Ce has a first electron affinity of 0.60 eV.

The measured first electron affinity of Ge is 1.23 eV.

What is the first electron affinity of Pd? It is 0.56 eV.

The first electron affinity of the Nb atom is 0.92 eV.